Simulation summary

DFT-r2SCAN gives orthorhombic Mo2CoB2 in Immm a resistivity at 300 K (a) of 21 μΩ cm, a resistivity at 300 K (b) of 16 μΩ cm and a resistivity at 300 K (c) of 28 μΩ cm.

r²SCAN+U predicts that orthorhombic BaCuFeF6 in P212121 has a density of 4.70 g/cm³ and an energy above competing phases of 63 meV/atom.

r²SCAN+D3(BJ) predicts that trigonal SnRe2S5Te in P3m1 has a volume of 20.5 Å³/atom.

DFT-r2SCAN gives monoclinic NaSr2TeO6 in P21/c a quadrupole coupling size (Sr) of 26.6 MHz, a highest NQR line (Sr) of 4.42 MHz, a field gradient Vzz (Te) of -3.54 ×10²¹ V/m² and a field gradient's asymmetry (Te) of 1.

r²SCAN+rVV10 predicts that monoclinic C13H9BrOS in P21 has a formation energy of -0.01 eV/atom.

DFT-PBEsol predicts that tetragonal LaYAl2O6 in P4/mmm (2/2 superlattice) has a formation energy of -3.39 eV/atom.

r²SCAN+rVV10 gives TlYP2Se6 in P21 a theoretical band gap of 1.67 eV.

DFT-r2SCAN predicts that tetragonal LaYIr4Si4 in P4/mmm has a shear modulus of 110 GPa, a Young's modulus of 271 GPa, a Poisson ratio of 0.23, a density of 10.8 g/cm³, a hydrostatic bulk modulus of 163 GPa and a universal anisotropy index of 0.27.

DFT-HSE06 gives orthorhombic FrIrTeO6 in Imma a sizes of the largest moments within atomic spheres (Ir) of 0.80 μB.

r²SCAN+rVV10 gives monoclinic Rb2Na3InBr6 in C2/m a distance to the next valence band of 1.31 eV.

PET-OMat-S (machine-learned potential) predicts that monoclinic CaC2N2Se2 in C2/c (uniaxial strain ∥ [010]: +3.6%, transverse dimensions constant) has a lowest optical phonon at the zone centre (negative if imaginary) of 34.88 cm⁻¹.

DFT-r2SCAN gives monoclinic Th(SeO3)2 in P21/c a strongest infrared line of 614 cm-1, a strongest infrared line's intensity of 1281 km/mol, a total infrared intensity of 7370 km/mol and a highest polar longitudinal frequency of 877 cm-1.

DFT-HSE06 predicts that a neutral tellurium-on-sulfur antisite (TeS) in triclinic ordered PbS0.25Se0.5Te0.25 in P-1 (supercell size: 32 atoms) has a theoretical widest gap near the Fermi level of 1.065 eV and a theoretical gap between filled and empty levels of 1.065 eV.

r²SCAN+rVV10 and r²SCAN gives triclinic SrIn(BF4)F2 in P1 (remark: signs depend on the cell's orientation) a piezoelectric stress coefficient (e11) of 0.44 C/m², a piezoelectric stress coefficient (e12) of 0.21 C/m², a piezoelectric stress coefficient (e13) of 0.03 C/m², a piezoelectric stress coefficient (e14) of 0.01 C/m², a piezoelectric stress coefficient (e15) of 0.06 C/m² and a piezoelectric stress coefficient (e16) of 0.15 C/m².

DFT-r2SCAN gives Ti12PdAl3 in P4/mmm a plasma frequency of 2.28 eV, a rms Fermi velocity of 1.82 ×10⁵ m/s, a lowest plasma frequency of 1.87 eV and a highest plasma frequency of 2.46 eV.

DFT-r2SCAN gives tetragonal ordered K0.5Na0.5MgBi in P4mm an electron effective mass of 0.08 m_e.

DFT-r2SCAN predicts that rhombohedral Cs2YZn3F12 in R-3m has an interband ε2 (0.5 eV) of 11, an interband ε2 (0.75 eV) of 1.4, an interband ε2 (1 eV) of 0.26, an interband ε2 (1.25 eV) of 0.18, an interband ε2 (1.5 eV) of 0.18 and an interband ε2 (2 eV) of 0.43.

DFT-r2SCAN gives monoclinic CaCuGe3 in P2/m a resistivity times mean free path along worst axis of 56.6 ×10⁻¹⁶ Ω m².

DFT-HSE06 predicts that Ga on Al's site next to Ga on Al's site in theta-Al2O3 in C2/m (remark: some electrons of Ga_Al–Ga_Al(-2) may be the host's own; the host may rearrange around Ga_Al–Ga_Al(-2); shallow levels aren't counted) has a lowest stable charge of -2 e.

DFT-r2SCAN predicts that orthorhombic TaCoRhPd in Pmmm has a log moment slope with log volume of 2.04 and a hydrostatic bulk modulus of 235 GPa.

MACE-MPA-0 (machine-learned potential) gives rhombohedral NaInS2 in R-3m a volume of 21.5 Å³/atom. When it is measured, the volume is 20.76 Å³/atom (diffraction).

DFT-HSE06 predicts that monoclinic BiPdScSe3 in P21/m has a theoretical least direct gap of 0.52 eV, a theoretical band gap with spin-orbit coupling of 0.39 eV and a theoretical least direct gap with spin-orbit coupling of 0.39 eV.

DFT-r2SCAN predicts that triclinic NaSrP3O9 in P-1 has an elastic constant (C24) of -2.2 GPa, an elastic constant (C25) of 2.1 GPa, an elastic constant (C26) of 1.6 GPa, an elastic constant (C34) of -0.2 GPa, an elastic constant (C35) of 8.6 GPa and an elastic constant (C36) of 4.0 GPa.

DFT-r2SCAN predicts that Fe2Co2Pd4As3P in Fmm2 (+2.4% shear strain between [010] and [001]) has a mean distance to the nearest neighbour of 2.279 Å, a shortest distance from P to its first shell of neighbours of 2.177 Å and a longest distance from P to its first shell of neighbours of 2.315 Å.

r²SCAN+rVV10 gives trigonal HfS2(0001) grown on rhombohedral TlSbTe2(11-20) a work of separation of 0.293 J/m², a shortest distance across of 3.13 Å and an interface dipole of 0.772 eV.

DFT-r2SCAN gives tetragonal Li2TlI3 in P-4m2 (2 GPa) a lattice constant a of 4.228 Å, a lattice constant c of 10.60 Å, a density of 5.250 g/cm³, a mean distance to the nearest neighbour of 2.831 Å, a shortest distance from I to its first shell of neighbours of 2.665 Å and a longest distance from I to its first shell of neighbours of 2.696 Å.

HSEsol gives Bi2Te3-type In2Te3 in R-3m (+2.4% uniaxial strain along [0001]) a density of states within about 0.2 eV of the Fermi level of 0.232 states/eV per atom.

DFT-PBEsol predicts that orthorhombic Ag2WO4 in Pnn2 has a highest phonon at Γ with LO-TO splitting of 870 cm⁻¹.

DFT-r2SCAN predicts that ScTiRu2 in Fm-3m has a volume of 15.2 Å³/atom.

PET-OMat-S (machine-learned potential) predicts that TaNb5Co2 in I4/mmm has a formation energy of 0.00 eV/atom.

DFT-r2SCAN gives tetragonal Hf2TiRh in P4/mmm an interband ε2 (0.5 eV) of 74, an interband ε2 (0.75 eV) of 59, an interband ε2 (1 eV) of 57, an interband ε2 (1.25 eV) of 46, an interband ε2 (1.5 eV) of 28 and an interband ε2 (2 eV) of 17.

DFT-r2SCAN predicts that hexagonal YNi3Si2 in P6/mmm has a bulk modulus of 165 GPa.